{"formula": "As₂Ba₂Mg", "sg": "Ibam, no. 72", "xc": "HSE06 hybrid DFT", "calculated energy gap [eV]": 1.24}
{"formula": "Cu3Au-type Cu₃Pt", "case": "-1% (110) biaxial strain", "xc": "HSE06 hybrid DFT", "calculated energy gap [eV]": 0.00, "expt.": "unstrained Cu3Pt (ordered L1_2, Pm-3m): band gap = 0 eV (metallic, no gap)"}
{"formula": "RhSiTe", "sg": "P21/c", "xc": "r2SCAN meta-GGA", "calculated energy gap [eV]": 0.67}
{"formula": "SrPtPb", "sg": "P213", "case": "+3% biaxial strain in the (001) plane", "xc": "r2SCAN meta-GGA", "calculated energy gap [eV]": 0.00}
{"formula": "AsLi₇N₄", "sg": "P4₂/nmc, no. 137", "xc": "HSE06 hybrid DFT", "calculated energy gap [eV]": 4.10}
{"formula": "TlPF4", "sg": "C2", "xc": "r²SCANh", "calculated energy gap [eV]": 5.14}
{"formula": "YTaCo2Sb2", "sg": "Pmn21", "xc": "HSE06 hybrid DFT", "calculated energy gap [eV]": 1.37}
{"formula": "C₆H₁₅N₃OP₂", "sg": "P3̄, no. 147", "xc": "HSE06 hybrid DFT", "calculated energy gap [eV]": 5.53}
{"formula": "GaMoO₆Sb", "sg": "P4₂nm, no. 102", "xc": "r2SCAN meta-GGA", "calculated energy gap [eV]": 0.51}
{"formula": "AsGa₈Sb₇", "sg": "F4̄3m, no. 216", "xc": "HSE06 hybrid DFT", "calculated energy gap [eV]": 0.32}
{"formula": "CdHg₂I₄", "sg": "I4̄2m, no. 121", "xc": "r²SCAN+rVV10", "calculated energy gap [eV]": 1.50}
{"formula": "HgNa₂S₄Sn", "sg": "I4̄, no. 82", "xc": "r2SCAN meta-GGA", "calculated energy gap [eV]": 2.02}
{"formula": "Ca₂H₂Se", "sg": "I4/mmm, no. 139", "case": "keeping the Sr₂SeH₂ lattice", "xc": "DD-RSH-CAM", "calculated energy gap [eV]": 3.29}
{"formula": "CrNb₂Pt₉", "sg": "P4/mmm, no. 123", "xc": "r2SCAN meta-GGA", "calculated energy gap [eV]": 0.00}
{"formula": "AgInSbSe4", "sg": "Imma", "xc": "HSE06 hybrid DFT", "calculated energy gap [eV]": 0.00}
{"formula": "zinc-blende ZnSe", "sg": "F-43m", "case": "+5.4% shear strain between [110] and [001]", "xc": "WC", "calculated energy gap [eV]": 0.96, "expt.": "unstrained ZnSe (zincblende, F-43m): band gap = 2.7 eV (298 K)"}
{"formula": "Ca₅In₃", "sg": "I4/mcm, no. 140", "xc": "r2SCAN meta-GGA", "calculated energy gap [eV]": 0.00}
{"formula": "AuI₃Rb", "sg": "C2/m, no. 12", "xc": "HSE06 hybrid DFT", "calculated energy gap [eV]": 0.86, "expt.": "band gap = 1.11 eV (distorted double perovskite, monoclinic, powder absorption spectroscopy)"}
{"formula": "IrSn₂", "sg": "Fm3̄m, no. 225", "case": "-0.8% (001) biaxial strain", "xc": "HSEsol", "calculated energy gap [eV]": 0.00, "expt.": "unstrained IrSn2 (Fm-3m): band gap = 0 eV (a metal, no gap)"}
{"formula": "AsAuNa₂", "sg": "Cmcm, no. 63", "xc": "HSE06 hybrid DFT", "calculated energy gap [eV]": 0.79}
{"formula": "delta-Er₂S₃", "xc": "r2SCAN meta-GGA", "remark": "4f levels left out", "calculated energy gap [eV]": 1.81, "expt.": "band gap = 2.58 eV (monoclinic, single crystal)"}
{"formula": "BaCl₈Tl₂U", "sg": "Pmmm, no. 47", "xc": "HSE06 hybrid DFT", "calculated energy gap [eV]": 2.57}
{"formula": "BaF₆Pd", "sg": "R3̄, no. 148", "xc": "HSE06 hybrid DFT", "calculated energy gap [eV]": 4.47}
{"formula": "PbₓLa₁₋ₓTe (x = 0.733)", "sg": "Fm3̄m, no. 225", "case": "substitutionally disordered alloy", "xc": "HSE06 hybrid DFT", "remark": "The cell didn't keep the structure that is given, since its atoms moved up to 1.1 Å from their sites, so its values are those of a distorted form", "calculated energy gap [eV]": 0.21}